Simulation summary

When NaSbSe2 (Fm-3m) is measured, the band gap is 1.3 eV (298 K, approximate). Within GW (G₀W₀@r2SCAN), NaSbSe$_{2}$ [C2/c] (start: r²SCAN) is found to have a theoretical bandgap energy of 1.17 eV.
Within r2SCAN+U, AgNiF$_{6}$ [P-1] is found to have a largest local moment of 0.97 Bohr magnetons, a magnetisation μ$_{0M}$ of 0.00 T and an energy of the lowest non-ferromagnetic order relative to the ferromagnetic state of -7.3 meV per magnetic atom.
Within r2SCAN, Ta$_{3}$W$_{5}$MoAs [P4/nmm] is found to have a mass per unit volume of 16.50 g cm⁻³, an E$_{coh}$ of 7.38 eV per atom and a DOS at E$_{F}$ of 0.29 per eV per atom.
YAlO$_{3}$ [R-3c] was studied in B3LYP, where its theoretical width of the largest electronic gap close to E$_{F}$ equals 7.168 eV and its theoretical energy gap between occupied and unoccupied states equals 7.168 eV.
La$_{2}$GaGe$_{2}$ [Cmcm] was studied in r2SCAN, where its largest local moment equals 0.18 Bohr magnetons, its magnetisation μ$_{0M}$ equals 0.05 T, its spin polarization ratio at the Fermi energy (absolute value) equals 1 % and its energy of the lowest non-ferromagnetic order relative to the ferromagnetic state equals 5 meV per magnetic atom.
BeZn$_{2}$S$_{2}$Se [P3m1] was studied in PBEsol, where its Θ$_{D}$ (elastic) equals 369.8 K.
Ta$_{2}$Co [I4/mcm] was studied in r2SCAN, where its density of states within about 0.2 eV of the Fermi energy equals 0.836 states/eV per atom, its direction-averaged ω$_{p}$ equals 3.707 eV, its in-plane Drude plasma frequency equals 3.772 eV, its c-axis unscreened plasma energy equals 3.574 eV, its product of resistivity and electron mean free path, averaged over directions equals 12.29 10⁻¹⁶ Ω m² and its (ρλ)_ab equals 12.11 10⁻¹⁶ Ω m².
Within an optimally tuned hybrid with spin-orbit coupling, Li$_{5}$OBr$_{3}$ [Immm] is found to have a theoretical bandgap energy of 6.93 eV.
In the lab, unstrained IrSn (NiAs type, P63/mmc) shows a = 3.988, c = 5.567 Å (298 K). Within PBEsol, NiAs-type IrSn [P63/mmc] (-0.8% biaxial strain in the (0001) plane) is found to have a unit-cell parameter a of 3.948 angstrom, a c of 5.634 angstrom, a mass per unit volume of 13.57 g cm⁻³, a mean NN distance of 2.680 angstrom, a shortest bond length from Ir to its first coordination sphere of 2.680 angstrom and a distance from Ir to its farthest first-shell neighbor of 2.817 angstrom.
SnNb$_{3}$S$_{6}$ [P6$_{3}$/mcm] was studied in r2SCAN, where its net spin moment equals 0.00 μ_B/atom.
Within r2SCAN+U, LuVF$_{6}$ [Imma] (remark: the magnetic order is undecided) is found to have a net spin moment of 0.25 μ_B/atom.
Na3SbO3 [I-43m] was studied in r2SCAN, where its heat of formation equals -1.70 eV per atom.
Within PBE, B2 CoAl [Pm-3m] (+0.75% uniaxial strain along [110]) is found to have a density of states within about 0.2 eV of the Fermi energy of 0.421 states/eV per atom, a ΔE vs. the undeformed cell of 0.651 meV per atom and a tension-positive uniaxial stress of 2.298 GPa.
Within r2SCAN, CsAgTe [P4/nmm] is found to have a net spin moment of 0.00 μ_B/atom.
HfNiSi [Pnma] was studied in r2SCAN, where its net spin moment equals 0.00 μ_B/atom.
Within r2SCAN, Na4ZnO3 [P-1] is found to have a volume per atom of 14.2 Å³/atom.
rutile SnO$_{2}$ [P4$_{2}$/mnm] (+1% biaxial strain parallel to (001)) was studied in PBE, where its min. optical phonon freq. at Γ (imag. as negative) equals 117.1 cm^-1.
Ga$_{2}$SeS [P6$_{3}$mc] (carriers: holes) was studied in PBEsol, with the gap widened to HSE06's, where its electronic part of the relative permittivity after widening the bandgap to that of HSE06 equals 6.3 and its ε$_{static}$ (E$_{g}$ widened to the HSE06 value) equals 8.9.
BaYAgSe$_{3}$ [Cmcm] was studied in r2SCAN+rVV10, where its heat of formation equals -1.82 eV per atom.
The (110) surface plane of MgZrRuIn [P4mm] (11.6 Å slab) was studied in PBEsol, where its γ$_{surf}$ equals 1.51 J/m2.
Measurements on MoS2 (R3m) find a volume of 17.73 Å³/atom (diffraction). MoS$_{2}$ [P-6m2] was studied in r2SCAN+D4, where its volume per atom equals 19.8 Å³/atom.
CaSi$_{2}$Ge$_{2}$ [P-3m1] (at the lattice parameters of CaAl$_{2}$Ge$_{2}$) was studied in PBEsol, where its theoretical bandgap energy equals 0.00 eV.
In the lab, MgS (Fm-3m) shows a volume of 17.61 Å³/atom (diffraction). Within PBEsol, rock-salt MgS [Fm-3m] is found to have a volume per atom of 17.4 Å³/atom.
Experiment gives ZrSnS3 (Pnma) a density of 4.302 g/cm³ (orthorhombic, calculated from X-ray cell). Within r2SCAN+rVV10, ZrSnS$_{3}$ [Pnma] is found to have a mass per unit volume of 4.24 g cm⁻³, an energy above the lowest-energy combination of other phases of -15 meV per atom and an E$_{coh}$ of 5.04 eV per atom.
Lu(H$_{2}$PO$_{2}$)$_{3}$ [C2/m] was studied in r2SCAN, where its mass per unit volume equals 2.99 g cm⁻³, its energy above the lowest-energy combination of other phases equals 52 meV per atom and its E$_{coh}$ equals 4.43 eV per atom.
Within PET-OMat-S (machine-learned potential), TiAgGa2 [P-6m2] is found to have an incompressibility of 94 GPa.
Within r2SCAN, L11 PtCu [R-3m] (+1% biaxial strain parallel to (0001)) is found to have a min. optical phonon freq. at Γ (imag. as negative) of 116.2 cm^-1.
Within PBE, PtCdIn [P4/nmm] is found to have a mass per unit volume of 10.33 g cm⁻³, an energy above the lowest-energy combination of other phases of 28 meV per atom, an E$_{coh}$ of 3.23 eV per atom and a DOS at E$_{F}$ of 0.44 per eV per atom.
Within r2SCAN+D4, MoNO$_{3}$(AsO$_{4}$) [C2] is found to have a net spin moment of 0.00 μ_B/atom.
Eu3SiO [Pm-3m] was studied in r2SCAN, where its heat of formation equals -1.54 eV per atom.
A sheet of Bi$_{2}$Te$_{3}$ [R-3m] (number of layers: 2) was studied in LDA, where its cleavage energy equals 0.32 J/m2.
Within r2SCAN+rVV10, K$_{2}$HfI$_{6}$ [I4/m] is found to have a theoretical bandgap energy of 2.46 eV.